At the r2SCAN+rVV10 level, Mg3ZnSe4 (space group P-43m) shows a κ_ph,a (300 K, r2SCAN BTE) of 15.57 W/mK, a κ_L along b at 300 K (r2SCAN, phonon BTE) of 15.57 W/mK, a κ_L along c at 300 K (r2SCAN-BTE) of 15.57 W/mK, a phonon mean-free-path at a normalised accumulated thermal conductivity of 0.5 at 300 K (Peierls–Boltzmann equation, r²SCAN) of 123.3 nm, an isotope-pure κ_ph at T = 300 K, averaged over directions (BTE, r2SCAN) of 16.57 W/mK and a 4-phonon to total scattering rate ratio τ_4ph⁻¹/τ_tot⁻¹ for heat-carrying modes at 300 K (r2SCAN with dispersion correction) of 15.9 %. According to r2SCAN+rVV10, triclinic C₁₆H₆F₁₀N₂ (space group No. 2) has an E_hull of 363 meV per atom, a cohesive energy of 5.13 eV per atom and a mass density of 1.96 g/cm³. At the r2SCAN+rVV10 level, a randomly mixed alloy of Mg₀.₉₃₈Mn₀.₀₆₂Te (space group No. 186) shows a V/N of 33.3 Å³/atom. According to HSE, rhombohedral Cu₃LiCs₂F₁₂ (space group No. 166) has a calculated energy band gap of 2.98 eV. At the vdW-DF-cx level, hexagonal Ti (space group No. 191) ([1-100] axis strained uniaxially by -2.4%) shows an average electron speed at the Fermi level of 2.253 10⁵ m/s. According to r2SCAN+U+rVV10, Mn3VI8 (space group R-3m) has a Mn 3d electron count per atom (filled states) of 5.2, a Mn 3d-band center vs. VBM (occupied states) of -4.18 eV, a V 3d electron count per atom (filled states) of 3.7, a V 3d-band center vs. VBM (occupied states) of -0.82 eV, an I 5p electron count per atom (filled states) of 5.5 and an I 5p-band center vs. VBM (occupied states) of -2.33 eV. At the r2SCAN+rVV10 with HSE06 band edges level, a Se-on-Cd antisite in monoclinic CdMg₂Se₃ (space group No. 9) shows a N_unpaired (q = +2) of 0.00, a N_unpaired (q = +1) of 1, a N_unpaired (q = 0) of 0.00, a N_unpaired (q = -1) of 1 and a N_unpaired (q = -2) of 0.00. According to r2SCAN+rVV10 with dielectric-dependent hybrid r2SCAN band edges, the tetragonal AlInAs₂(112) [zincblende (110)]/tetragonal ZnSnP₂(110) interface, fit 4 (remark: not checked against measurements) has a valence band lineup (AlInAs₂ measured from ZnSnP₂) of 0.15 eV and a conduction band lineup (AlInAs₂ measured from ZnSnP₂) of -0.04 eV. According to AM05, cubic ordered Nb₃Al₀.₅Ga₀.₅ (space group No. 200) has an average DOS within approximately ±0.2 eV of the Fermi level of 1.480 states/eV per atom. According to optB88-vdW, rutile SnO₂ (-1% (100) biaxial strain) has a V/N of 12.4 Å³/atom. Experiment gives unstrained SnO2 (P42/mnm) a volume of 11.92 Å³/atom (diffraction). At the DFT-LDA level, monoclinic Cu₂Cd₂MgO₅ (space group No. 8) (remark: not the ground state; doubtful: it includes the strain energy of another functional's geometry) shows a heat of formation of -1.31 eV per atom. According to r²SCAN, monoclinic GaMg₂LaO₅ (space group No. 12) has a V/N of 11.9 Å³/atom.